First-principles data

LDA gives the (11-20) surface of SrAgCu [P-6m2] (6.7 Å film) an electron work function of 3.0 eV.
HSE06+D3(BJ) gives a two-dimensional structure of SnGeBi4Se8 (both in-plane lattice constants changed by +2%) (remark: doubtful) an electron work function of 6.1 eV.
r²SCAN predicts that the (010) surface of Ti3IrO [Cmcm] has an electron work function of 3.6 eV.
r²SCAN gives the (112) surface of tetragonal TmCu2Ge2 [I4/mmm] an electron work function of 4.4 eV.
r2SCAN+rVV10 gives the (10-1) surface of monoclinic Y4AsTe2Se [P2/m] (terminated by Y over AsTe) an electron work function of 3.1 eV.
PBEsol+SOC predicts that the (100) surface of tetragonal MnAu2Ag [I-4m2] (film 4.0 angstroms in thickness) has an electron work function of 4.7 eV.
r²SCAN gives the (210) surface of orthorhombic BaRhCd [Pnma] an electron work function of 2.9 eV.
r2SCAN+rVV10 predicts that the (010) surface of orthorhombic Y5Fe2Te2 [Cmcm] (terminated by 2 Y over Fe) has an electron work function of 2.8 eV.
r2SCAN+rVV10 predicts that the (110) surface of tetragonal TiW4 [I4/m] (film 10.0 angstroms in thickness) has an electron work function of 4.2 eV.
r2SCAN+rVV10 gives the (10-12) surface of hexagonal La2PtAs2 [P63/mmc] (terminated by La over a half-occupied layer of Pt and As) an electron work function of 2.6 eV.
r²SCAN predicts that the (0001) surface of hcp Re (terminated by Re over Re) has an electron work function of 5.0 eV. Experiment gives the (0001) surface of Re (P63/mmc) a work function of 5.15 eV ((0001) face).
BEEF-vdW gives the (100) surface of monoclinic Sc5SiS5 [C2/m] (film 16.5 angstroms in thickness) an electron work function of 4.0 eV.
HSE06 gives the (110) surface of cubic Rh2ZnGe [Fm-3m] (film 8.4 angstroms in thickness) an electron work function of 4.8 eV.
r²SCAN predicts that the (112) surface of LaPd5Hg2 [I4/mmm] has an electron work function of 3.9 eV.
HSEsol gives a (001) slab of Ir2RhAl8 (around 11 Å in thickness, indices relative to the ordered structure's axes) an electron work function of 4.8 eV.
PBEsol predicts that the (110) surface of tetragonal RuIr8 [I4/mmm] (film 17.2 angstroms in thickness) has an electron work function of 5.6 eV.
optB86b-vdW gives the (100) surface of tetragonal NbFeNi2 [I4/mmm] (film 9.0 angstroms in thickness) an electron work function of 4.5 eV.
r²SCAN gives the (001) surface of orthorhombic SrCuSn2 [Cmcm] (terminated by SrCuSn2 over SrCuSn2) an electron work function of 3.9 eV.
r²SCAN predicts that the (001) surface of monoclinic Hf2Ti2C3 [C2/m] has an electron work function of 3.3 eV.
r²SCAN predicts that the (10-10) surface of trigonal Hf2Ti3N4 [P-3m1] (terminated by Hf (out of HfTiN) over TiN (out of HfTiN) and TiN2) has an electron work function of 3.7 eV.
r2SCAN+rVV10 gives the (001) surface of orthorhombic Ti5C4O [Immm] (film 15.2 angstroms in thickness) an electron work function of 3.6 eV.
r²SCAN gives the (10-11) surface of rhombohedral PuS [R-3m] (terminated by a half-occupied layer of S over Pu) an electron work function of 4.3 eV.
r²SCAN predicts that the (112) surface of orthorhombic BaNiZn2 [Cmcm] (NM calculation) has an electron work function of 2.6 eV.
PBEsol gives the (10-13) surface of hexagonal LaPdAs [P63/mmc] an electron work function of 2.7 eV.
r²SCAN predicts that the (10-10) surface of hexagonal HoHg3 [P63/mmc] (terminated by 2 Hg over HoHg) has an electron work function of 4.1 eV.
r²SCAN gives the (100) surface of antiperovskite Ni3CdN (terminated by Ni2N over NiCd) an electron work function of 5.0 eV.
LDA gives the (10-10) surface of Mo2CoNi2Si4 [P-3m1] (6.5 Å film) an electron work function of 5.0 eV.
r2SCAN+D4 predicts that the (0001) surface of trigonal Sc2HfC2 [P-3m1] has an electron work function of 3.8 eV.
r²SCAN predicts that the (100) surface of beta′-AgZn [Pm-3m] (terminated by a half-occupied layer of Zn over Ag) has an electron work function of 4.1 eV.
r²SCAN predicts that the (100) surface of Mo3B2 [P4/mbm] (ending in Mo over B) has an electron work function of 4.5 eV.
r²SCAN predicts that the (0001) surface of CeCo3B2 [P6/mmm] (ending in CeB2 over 3 Co) has an electron work function of 2.3 eV.
r²SCAN gives the (101) surface of Cu2PSe4 [I-42m] (ending in Se over Cu) an electron work function of 5.5 eV.